scandium niobium sulfide ScNbS4 (P2/m), free-standing 2D crystal, 1 layer; optB88-vdW; cleavage energy E_cl 0.47 J m⁻²
perovskite KMgF3 (Pm-3m), at 9 GPa; PET-OMat-S (machine-learned potential); mean κ_lat (T = 300 K) 9.725 W/mK; average lattice thermal conductivity of the isotopically pure crystal at 300 K 9.857 W/mK; vs measured: KMgF3 (Pm-3m) at ambient pressure: thermal conductivity = 10 W/(m K) (295 K)
Ta-Rh-Co compound TaRhCo2 (P4/mmm); LDA; V/N 12.2 Å³/atom
silver antimonide Ag3Sb (Pmm2); r2SCAN; V/N 19.7 Å³/atom; vs measured: volume = 18.69 Å³/atom (diffraction)
CePt (Cmcm); PBE; net spin moment 0.29 μB per atom
zirconium carbide Zr3C (P63/mmc); r2SCAN; electrical resistivity due to phonon scattering at 300 K in the direction of highest conductivity, calculated with r²SCAN 34.36 μΩ-cm; resistivity anisotropy ρ_max/ρ_min (r2SCAN) 1.44; phonon contribution to the resistivity at 77 K (Ziman formula, r2SCAN meta-GGA) 6.16 μΩ-cm; temperature coefficient of resistivity (TCR) due to electron-phonon scattering at 300 K, calculated with r2SCAN 0.377 % per K; Drude relaxation time at 300 K (r2SCAN) 13.4 fs; Drude plasma frequency calculated with r2SCAN 3.09 eV
lithium nickel hydride LiNiH2 (P4/mmm); PBEsol; V/N 6.2 Å³/atom
hafnium niobium germanide HfNbGe2 (P4/mmm); r2SCAN; lowest zone-center optical phonon frequency (negative if imaginary) 76.97 cm⁻¹; phonon resistivity ρ_ph perpendicular to c at T = 300 K 67.02 μΩ-cm; phonon contribution to the c-axis resistivity at 300 K 45.70 μΩ-cm; total EPC strength λ 0.932; average distance an electron travels between collisions at 300 K 2.762 nm
rubidium cobalt iodide Rb2CoI4 (Fd-3m); r²SCAN+U (remark: the magnetic order is undecided); maximum magnetic moment on an individual atom 2.63 μ_B; magnetization 0.00 T; energetic preference for ferromagnetism over the lowest-lying alternative ordering 0.0 meV per magnetic atom
Ca-Pd-Cd compound Ca2Pd2Cd (Immm); r2SCAN; E_form -0.68 eV per atom
CsVN2 (Fd-3m); r²SCAN+rVV10; crystallographic density D_x 4.94 g/cm³; energy relative to competing phases -200 meV/atom; cohesive energy (E_coh) 4.85 eV per atom
Pb3SI3Br (P21/m); HSE06; theoretical E_g 2.59 eV